Simulation summary

## δ-MoN (P63mc), on the r2SCAN structure
RPA results
bulk modulus: 352 GPa
experimental value: bulk modulus = 345 GPa (powder, synchrotron X-ray diffraction in a diamond anvil cell)

## Cs2PbFeBr6 (Immm, #71)
r2SCAN+U+rVV10 results
electron density of states mass: 1.9 m_e
effective density of conduction states at 300 K: 6.8e+19 per cm³
distance to the next conduction band of its spin: 0.13 eV
hole mass: 1.4 m_e
hole density of states mass: 2.0 m_e
effective density of valence states at 300 K: 7.3e+19 per cm³

## RbLiTlCl3 (P21/m, #11)
r2SCAN+rVV10 results
band centre from the valence band top (filled shells, Cl 3p): -1.72 eV

## CoZn3 (P63/mmc, #194)
r2SCAN+SOC results
orbital moments (spins along c, Co): 0.076 μB
orbital moments (spins along a, Co): 0.077 μB

## BaCaZn2Ga2 (P-3m1, #164)
r2SCAN results
electrons per atom (filled shells, Ba 5p): 6.0
band centre from the Fermi level (filled shells, Ba 5p): -13.90 eV
electrons per atom (filled shells, Zn 3d): 10
band centre from the Fermi level (filled shells, Zn 3d): -7.26 eV
electrons per atom (filled shells, Ga 4s): 1.6
band centre from the Fermi level (filled shells, Ga 4s): -6.04 eV

## La2Ni (I4/mcm, #140)
PBEsol results
computed band gap: 0.00 eV

## C18H12F2O6 (P21/c, #14)
r2SCAN+rVV10 results
mean Bader charge (C): 0.40 e
mean Bader charge (H): 0.10 e
mean Bader charge (O): -1.19 e
mean Bader charge (F): -0.70 e

## W3Ni3C (Fd-3m, #227)
r2SCAN results
remark: metallic, and in good metals electrons carry most of the heat
bulk over shear modulus: 2.13
longitudinal sound speed: 5.83 km/s
transverse sound speed: 3.13 km/s
mean sound speed: 3.50 km/s
Debye temperature: 456 K
minimum lattice thermal conductivity: 1.3 W/(m K)

## Tl4Nd3TmS8 (R-3m)
r2SCAN+rVV10 results
hole mass (in the ab plane): 0.53 m_e
hole mass (along c): 0.22 m_e

## CaCrO3 (C2/c, #15)
r2SCAN+U results
electron mass (at 6° from the normal to the bc plane): 1.3 m_e
electron mass (along b): 3.7 m_e
electron mass (at 6° from c): 4.1 m_e

## Rb2MgU2S6 (C2/m)
r2SCAN+rVV10 results
spin polarisation of current: 100 %

## Hf2Ir5AlB2 (P4/mbm)
PBEsol results
shear modulus: 133 GPa
Young's modulus: 342 GPa

## Na2Tl3GaBr6 (C2/m, #12)
r2SCAN+rVV10 results
volume: 31.2 Å³ per atom

## YMnGa6 (P4/mmm, #123)
r2SCAN results
nearest neighbours (Ga–Ga): 2.42 Å
nearest neighbours (Mn–Ga): 2.58 Å
nearest neighbours (Y–Ga): 3.09 Å

## YPt3Si (P4mm, #99)
r2SCAN results
electrons per atom (filled shells, Y 4d): 2.0
band centre from the Fermi level (filled shells, Y 4d): -3.32 eV
electrons per atom (filled shells, Pt 5d): 9.0
band centre from the Fermi level (filled shells, Pt 5d): -3.90 eV
electrons per atom (filled shells, Si 3p): 2.8
band centre from the Fermi level (filled shells, Si 3p): -4.84 eV

## Tl2NiPd3Se6 (P-3m1)
r2SCAN results
volume: 22.8 Å³ per atom

## Mg2MnSbO6 (P1, #1)
r2SCAN+U results
energy of formation: -2.33 eV per atom

## W7Te2S12 (Cm, #8)
vdW-DF3-opt2 results
barrier to sliding: 1.95 meV/Å²

## amorphous Hf61La23Si16 oxide
r2SCAN+rVV10 results
remark: a learned potential made the glass
density: 7.541 g/cm³
Young's modulus: 112.877 GPa
mean coordination of the cations: 6.106
mean bond length: 2.164 Å
formation energy: -3.634 eV/atom

## I41/a CaWO4(001) contacted by P4/mmm FeNi(001)
r2SCAN+rVV10 with HSE06 band edges results
remark: this method failed a lab check: a barrier's change between two metals on one substrate
electron barrier: 1.06 eV
hole barrier: 4.52 eV

## MgAlCrO4 spinel (Imma, #74), at T = 300 K
r2SCAN+U results
lattice thermal conductivity within one 100 nm grain (a): 18 W/(m K)
lattice thermal conductivity within one 100 nm grain (b): 19 W/(m K)
lattice thermal conductivity within one 100 nm grain (c): 18 W/(m K)

## Ca(AsF6)2 (P-4m2, #115), electrons
HSE06+SOC results
Seebeck coefficient at 900 K (doping 1e+18 per cm³): -606 μV/K
Seebeck coefficient at 900 K (doping 1e+19 per cm³): -408 μV/K
Seebeck coefficient at 900 K (doping 1e+20 per cm³): -217 μV/K
Seebeck coefficient at 900 K (doping 1e+21 per cm³): -67 μV/K

## Zr3AlO (Cmcm, #63)
r2SCAN results
energy of formation: -1.42 eV per atom

## Ba6Sr2Cu7CoO24 (Pmm2, #25)
r2SCAN results
net moment: 0.06 μB per atom

## Ba2Ir3As4 (Fmmm, #69)
r2SCAN results
mean Bader charge (Ba): 1.37 e
mean Bader charge (Ir): -0.46 e
mean Bader charge (As): -0.34 e

## Ca2Cu3Sb (R-3m, #166)
r2SCAN results
volume: 19.2 Å³ per atom

## Co5Pd8S14 (C222), double counting: fixed, bands: pbesol, kelvin: 600
PBEsol+DMFT at 600 K with a fixed double counting results
magnetic ions' share of the states at the poorer edge of the gap by DMFT, taken as 0 if there is no gap or a wide band sets it: 0.00 %

## ScPS4 (P-1, #2)
r2SCAN+rVV10 shifted to the HSE06 gap results
onset of direct absorption at 1 per μm: 2.92 eV
computed onset above band gap: 0.19 eV
onset of direct absorption at 10 per μm: 3.66 eV
direct absorption at 589 nm: 0.00 per μm
efficiency of an ideal solar cell 0.5 μm thick by direct absorption: 4.7 %

## Rb2CeTe3 (C2/m, #12)
r2SCAN+rVV10 results
mean Bader basin volume (Rb): 30.1 Å³
mean Bader basin volume (Ce): 22.0 Å³
mean Bader basin volume (Te): 53.6 Å³

## Sr2Co3O8 (P-1, #2)
r2SCAN+U and HSE06 results
strongest infrared line: 536 cm-1
strongest infrared line's intensity: 1892 km/mol
total infrared intensity: 9313 km/mol
highest polar longitudinal frequency: 728 cm-1

## ZrGa2 (P6/mmm, #191)
HSE06 results
computed band gap: 0.00 eV

## C10H24Cl4CuN4S2 (P-1, #2)
r2SCAN+rVV10 results
electrons per atom (filled shells, C 2p): 2.9
band centre from the valence band top (filled shells, C 2p): -4.87 eV
electrons per atom (filled shells, S 3p): 3.8
band centre from the valence band top (filled shells, S 3p): -3.09 eV
electrons per atom (filled shells, Cl 3p): 5.6
band centre from the valence band top (filled shells, Cl 3p): -1.75 eV